crystal & symmetry & system & experiment & functional & remark & result \\
\hline
rhombohedral VWN & #160 & - & - & PBE & - & density of states within about 0.2 eV of the Fermi level 0.648 states/eV per atom; mean Fermi velocity 3.217 10⁵ m/s \\
rhombohedral NaP3 & #166 & - & - & WC & without LO-TO splitting & top optical phonon 739 cm-1 \\
orthorhombic Sb2S2BrI & #31 & two-dimensional structure, 2 layers & - & PBE+D3(BJ) & - & cleavage energy 0.49 J/m2 \\
YPt2B & P6222 & - & - & r2SCAN & - & density 12.50 g/cm³; energy above competing phases -83 meV/atom; cohesive energy 6.52 eV/atom; states at Fermi level 0.20 per eV per atom \\
monoclinic Ba2GeSe4 & #11 & temperature: 300 & - & Boltzmann equation in r2SCAN+rVV10 & - & mean lattice thermal conductivity at 300 K by the Boltzmann equation in r2SCAN 0.66 W/(m K); lattice thermal conductivity in its worst direction at 300 K by the Boltzmann equation in r2SCAN 0.59 W/(m K); ratio of the best direction's lattice thermal conductivity to the worst's at 300 K by the Boltzmann equation in r2SCAN 1.26; mean width of the phonons, as a share of their frequency, in r2SCAN with dispersion forces at 300 K 4.0 %; share of the lattice thermal conductivity that is tunnelling between modes in r2SCAN with dispersion forces at 300 K 20 % \\
Sc2Pt2Hg & Pmma & (001) surface & - & r2SCAN+rVV10 & - & work function 4.20 eV \\
dolomite (MgCaC2O6) & - & - & volume 10.67 Å³/atom (297 K, diffraction) & PET-OMAD-S (machine-learned potential) & - & volume 10.6 Å³/atom \\
tetragonal HfOCl2F & #131 & - & - & r2SCAN & - & density 3.89 g/cm³; energy above competing phases 294 meV/atom; cohesive energy 4.95 eV/atom \\